cubic ZrLi (Pm-3m) by GGA-PBE (remark: without LO-TO splitting) → highest Γ-point phonon frequency 422 cm⁻¹
wurtzite silver(I) iodide, at a pressure of 1 GPa by PBEsol+D3 (remark: without LO-TO splitting) → highest Γ-point phonon frequency 149 cm⁻¹ [expt.: AgI (P63mc): highest zone-centre phonon 112 cm⁻¹ (nanostructure, Raman scattering)]
trigonal SrMgSbH (P3m1) by r²SCAN (remark: without LO-TO splitting) → highest Γ-point phonon frequency 1074 cm⁻¹
K2Ga3Se4 (P-6m2) by r²SCAN+rVV10 (remark: without LO-TO splitting) → highest Γ-point phonon frequency 290 cm⁻¹
WVC2 (P-3m1) by r²SCAN (remark: without LO-TO splitting) → highest Γ-point phonon frequency 691 cm⁻¹
wurtzite BeS (P63mc) by GGA-PBE (remark: without LO-TO splitting) → highest Γ-point phonon frequency 598 cm⁻¹
monoclinic potassium fluorozirconate (K2ZrF6) (C2/c) by r²SCAN (remark: without LO-TO splitting) → highest Γ-point phonon frequency 538 cm⁻¹
NaCl-type barium selenide, -1.5% [110] uniaxial strain by GGA-PBEsol (remark: without LO-TO splitting) → highest Γ-point phonon frequency 112 cm⁻¹ [expt.: unstrained BaSe (Fm-3m): highest zone-centre phonon 100 cm⁻¹ (infrared reflection TO mode)]